First-principles data

crystal	symmetry	case	method	mean atomic volume [Å³/atom]	lab value
CrCeRb2O4	No. 164	-	r²SCAN+U	16.0	-
triclinic MgNiCo<sub>2</sub>O<sub>6</sub>	P-1, no. 2	-	r²SCAN+U	10.1	-
orthorhombic DyRuSi	Pnma, no. 62	-	r2SCAN meta-GGA	17.7	-
rocksalt ZrC	Fm-3m, no. 225	-	MS0	13.0	volume = 12.98 Å³/atom (298 K, diffraction)
C11H9N3O2S	P21	-	r²SCAN+rVV10	10.6	-
trigonal BaRuPtO<sub>6</sub>	P312, no. 149	-	MACE-MPA-0 (machine-learned potential)	15.9	-
orthorhombic In<sub>3</sub>GaAl<sub>2</sub>Sb<sub>6</sub>	Pmm2, no. 25	-	GGA-PBEsol	31.7	-
BaNiZn2	Cmcm	-	r2SCAN meta-GGA	21.5	-
hexagonal Ca<sub>2</sub>AgAuP<sub>2</sub>	P-6m2, no. 187	-	r2SCAN meta-GGA	20.8	-
monoclinic KTl<sub>2</sub>RhBr<sub>6</sub>	P2<sub>1</sub>/c, no. 14	-	r²SCAN+rVV10	30.9	-
tetragonal PdCu<sub>4</sub>	I4/m, no. 87	+2.25% uniaxial deformation along [001]	GGA-PBEsol	12.1	unstrained PdCu4 (P42/m): volume = 12.44 Å³/atom (diffraction)
CsSrP	P4/nmm	-	mBEEF	39.7	-